Within GGA-PBEsol, cubic NaSrAs in F-43m is found to have a volume per atom of 30 A^3/atom. Measurements on NaSrAs (P-62m) find a volume of 27.04 Å³/atom (diffraction).

Within r2SCAN meta-GGA, triclinic RbVO2(IO3)2 in P-1 is found to have a volume per atom of 16 A^3/atom.